Computed values

Compound	Space group	Case	observed	Theory	Electronic heat capacity coefficient γ [mJ/(mol K²)]
tetragonal Mn$_{3}$P (manganese phosphide)	I$\bar{4}$, No. 82	-	Sommerfeld coefficient = 104 mJ/(mol K²)	PBEsol+DMFT	26.848
IrNi5	C2/m	+1.6% uniaxial strain along [001]	-	PBEsol+DMFT	44.772